Computed values

Q: What does r2SCAN+rVV10 give for amorphous La51Al34Zr15 oxynitride with 16% N (remark: a learned potential made the glass; this method failed its lab check; its conductivities tend to be low)?
A: The Allen-Feldman thermal conductivity (100 K) is 0.380 W/(m K), the Allen-Feldman thermal conductivity (150 K) is 0.522 W/(m K), the Allen-Feldman thermal conductivity (200 K) is 0.622 W/(m K), the Allen-Feldman thermal conductivity (250 K) is 0.692 W/(m K), the Allen-Feldman thermal conductivity (400 K) is 0.800 W/(m K) and the Allen-Feldman thermal conductivity (500 K) is 0.833 W/(m K).

Q: What does r2SCAN+rVV10 give for Nb2IrTe6 (space group C2/m)?
A: The electrons per atom (filled shells, Ir 5d) is 8.1, the band centre from the Fermi level (filled shells, Ir 5d) is -2.76 eV, the electrons per atom (filled shells, Nb 4d) is 4.3, the band centre from the Fermi level (filled shells, Nb 4d) is -2.12 eV, the electrons per atom (filled shells, Te 5s) is 1.8 and the band centre from the Fermi level (filled shells, Te 5s) is -11.31 eV.

Task: estimate the r2SCAN+D3(BJ) result for Bi2 S1 Se1 Te1 (space group P2₁/m, #11) (remark: without LO-TO splitting).
Answer: top optical phonon 236 cm⁻¹

Task: estimate the r2SCAN+rVV10 result for Li2AgIBr2 (space group Cmc21).
Answer: nearest neighbours (Li–Br) 2.50 Å, nearest neighbours (Ag–Br) 2.72 Å and nearest neighbours (Li–I) 2.75 Å

Q: What does DFT-HSE06 give for Cs1 O8 Pd1 Ru2 (space group C2/m, #12)?
A: The calculated band gap is 1.12 eV.

Task: estimate the DFT-r2SCAN result for B6 Ca3 Rh8 (space group Fmmm, #69).
Answer: volume 13.4 Å³ per atom
Experimentally, it has a volume of 13.37 Å³/atom (diffraction).

Q: What does DFT-HSE06 give for a Mg-on-La substitution in La1 Sb1 Sr1 Te1 (space group R3m, #160)?
A: The transition level above valence band (0/-1) is 0.03 eV and the transition level below conduction band (0/-1) is 0.89 eV.

Task: estimate the r2SCAN+rVV10 result for Cd1 Si1 Te4 Tl2 (space group I4̄2m, #121).
Answer: energy above hull 0.0 meV/atom, cohesive energy 2.96 eV/atom, density 6.99 g/cm³ and formation energy with spin-orbit coupling -0.308 eV/atom
Experimentally, Cd1 Si1 Te4 Tl2 (I-42m) has a density of 7.075 g/cm³ (tetragonal, X-ray density).

Q: What does DFT-r2SCAN give for pyrite-type MnSe₂?
A: The mean electron mass is 2.00 electron masses.

Q: What does DFT-r2SCAN give for Sr2Zn4InSi3 (space group P-4m2)?
A: The mean Bader charge (Sr) is 1.37 e, the mean Bader charge (Zn) is -0.05 e, the mean Bader charge (In) is -0.10 e and the mean Bader charge (Si) is -0.81 e.

Task: estimate the DFT-r2SCAN result for Al6 Au1 La2 Si4 (space group R3̄m, #166).
Answer: unscreened plasma energy of free electrons 3.76 eV, least unscreened plasma energy over polarisations 1.59 eV, lowest plasmon 14.49 eV, sunlight absorbed by an opaque piece 51 %, daylight through a 10 nm film 25 % and width of hyperbolic range 0.17 eV

Task: estimate the DFT-r2SCAN result for Nb1 Zr5 (space group P6̄2m, #189).
Answer: resistivity times mean free path along worst axis 16.6 ×10⁻¹⁶ Ω m²